Reported measurements

By experiment, one obtains for TlBa2Ca2Cu3O9 (tetragonal, P4/mmm, 17 atoms per cell) a unit-cell volume of 234 Å³.

Measurements on MnAs (hexagonal, P63/mmc, Z = 2) yield a unit-cell volume of 68 Å³.

Measurements on HoN (NaCl type, Fm-3m, Z = 4) yield a unit-cell volume of 116 Å³.

Measurements on Cs3Zr2P5S18 (Cc, 112 atoms per cell, diffraction) yield a unit-cell volume of 3140 Å³.